Computed values

Q: What does hybrid DFT (HSE06) give for La migration by the interstitial mechanism in In2O3 (Ia-3) (bixbyite, charge +3)?
A: The 3D migration barrier is 2.10 eV.

Task: estimate the DFT (r2SCAN) result for the (11-3) surface of MgCrS2 (C2/c).
Answer: surface energy per unit area 0.4 J m-2

Task: estimate the DFT (r2SCAN) result for In7 Te1 (Fm3̄m, cubic).
Answer: enthalpy of formation 0.0 eV atom⁻¹

Q: What does DFT (r2SCAN) give for V6GaPt (Pm-3)?
A: The electronic DOS in a window of about ±0.2 eV centered on the Fermi energy is 1.157 states/eV per atom.

Task: estimate the DFT (r2SCAN) result for P1 W3 (I4̄2m, tetragonal).
Answer: elastic shear modulus 115 GPa, Young's modulus (Y) 307 GPa, Poisson's ratio σ 0.33, D_calc 16.6 g/cc, incompressibility K 309 GPa and A_U 0.13

Q: What does DFT (r2SCAN) give for Te substituting for Cu in chalcopyrite CuBSe2 (I-42d) (1 in 10)?
A: The total magnetic moment per cell is 1 Bohr magnetons and the maximum local spin moment is 0.300 Bohr magnetons.

Q: What does hybrid DFT (HSE06) give for Cl11 Fe1 La6 (C2/m, monoclinic)?
A: The magnitude of the largest Fe magnetic moment within atomic spheres is 1.52 Bohr magnetons and the magnitude of the largest La magnetic moment within atomic spheres is 0.11 Bohr magnetons.

Task: estimate the DFT (r2SCAN) result for Y4Rh2Ga (R-3m).
Answer: maximum ρλ over the transport axes 19.8 ×10⁻¹⁶ Ω m²

Task: estimate the DFT (r2SCAN) result for C12A7 electride (I4̄3d, cubic).
Answer: atomic volume 15 Å^3/atom
Experimentally, Ca6Al7O16 (I-43d) has a volume of 14.79 Å³/atom (diffraction).

Q: What does r2SCAN+rVV10 give for Au1 Cs1 Te1 (Pmma, orthorhombic)?
A: The elastic constant C11 is 21.5 GPa, the elastic constant C12 is 12.2 GPa, the elastic constant C13 is 15.8 GPa, the elastic constant C22 is 25.3 GPa, the elastic constant C23 is 11.9 GPa and the elastic constant C33 is 25.4 GPa.

Q: What does hybrid DFT (HSE06) give for Hg1 I1 In1 S1 (P3m1, trigonal)?
A: The calculated smallest direct gap is 1.53 eV, the calculated energy gap including spin-orbit interaction is 1.30 eV and the calculated lowest direct bandgap including spin-orbit interaction is 1.30 eV.

Q: What does r2SCAN+rVV10 give for SmOBr (P4/nmm)?
A: The elastic shear modulus is 28.9 GPa, the Young's modulus (Y) is 69.8 GPa, the Poisson's ratio σ is 0.21, the D_calc is 6.66 g/cc, the incompressibility K is 20.2 GPa and the A_U is 6.4.
Experiment gives it a density of 6.616 g/cm³.

Task: estimate the DFT (r2SCAN) result for Ga3 Rh1 Sc3 (C2/m, monoclinic).
Answer: PDOS(E_F) of scandium 3d orbitals per eV per atom of Sc 0.59, PDOS(E_F) of rhodium 4d orbitals per eV per atom of Rh 0.30, PDOS(E_F) of gallium 4s orbitals per eV per atom of Ga 0.015 and PDOS(E_F) of gallium 4p orbitals per eV per atom of Ga 0.28

Task: estimate the DFT (r2SCAN) result for KCa₂(HPO₄)(H₂PO₄)₃·2H₂O (P1, triclinic).
Answer: average volume of potassium atoms by Bader partitioning 20.8 Å^3, average volume of calcium atoms by Bader partitioning 11.7 Å^3, average volume of hydrogen atoms by Bader partitioning 1.5 Å^3, average volume of phosphorus atoms by Bader partitioning 2.9 Å^3 and average volume of oxygen atoms by Bader partitioning 16.9 Å^3

Q: What does PET-MAD-S 1.6 (machine-learned potential) give for Hg2 S1 Se1 (P3m1, trigonal)?
A: The isotropic shear modulus μ (Hill approximation) is 14.20 GPa, the modulus of elasticity (Hill average) is 38.91 GPa, the c11 is 68.67 GPa, the c12 is 42.44 GPa, the c13 is 35.99 GPa and the c33 is 82.88 GPa.

Q: What does r2SCAN+rVV10 give for C₁₈H₁₂CuS₁₂ (P1̄, triclinic)?
A: The occupied S 3p band center relative to the Fermi level is -4.81 eV.